Task: estimate the DFT-PBEsol result for PtZnAgSb (space group F-43m, No. 216).
Answer: min. optical phonon freq. at Γ (imag. as negative) 37.02 cm-1

Task: estimate the r²SCAN and r²SCAN+rVV10 result for Ruddlesden-Popper Rb2CdCl4.
Answer: largest ω_LO among the polar modes 293 cm-1

Task: estimate the r²SCAN+rVV10 result for SbAs3Te6 (space group P2_1/m, No. 11).
Answer: m_h* (3° from a) 0.28 m0, m_h* (∥ b) 0.45 m0 and hole effective mass at 3° from the normal to the ab plane 1.7 m0

Task: estimate the DSH result for ordered Mg0.5Zn0.5O (space group P-4m2, No. 115).
Answer: calculated band gap 5.09 eV
In experiments on Mg0.5Zn0.5O (alloy, P63mc), the band gap is 4.5 eV (film).

Q: What does r²SCAN+rVV10 give for melt-quenched amorphous GeO2/ZnO-doped SnO2 (14 mol% GeO2 and 6 mol% ZnO) (remark: a learned potential made the glass)?
A: The average Ge Born effective charge Z* is 3.63 e, the average O Born effective charge Z* is -2.03 e, the average Sn Born effective charge Z* is 4.12 e and the average Zn Born effective charge Z* is 2.28 e.

Q: What does DFT-r2SCAN give for Hf5Ga3S (space group P63/mcm)?
A: The real part ε_1 of the complex permittivity for 633 nm light is 3.4 and the dielectric loss factor ε″ at 633 nm wavelength is 22.

Task: estimate the DFT-r2SCAN result for the NbH (110) surface (space group Cccm, No. 66) (outermost layer half a layer of Nb, subsurface NbH2).
Answer: electron work function 4.07 eV

Q: What does DFT-r2SCAN give for TaCoNi2 (space group Cmcm, No. 63)?
A: The shear modulus G is 106 GPa and the E is 274 GPa.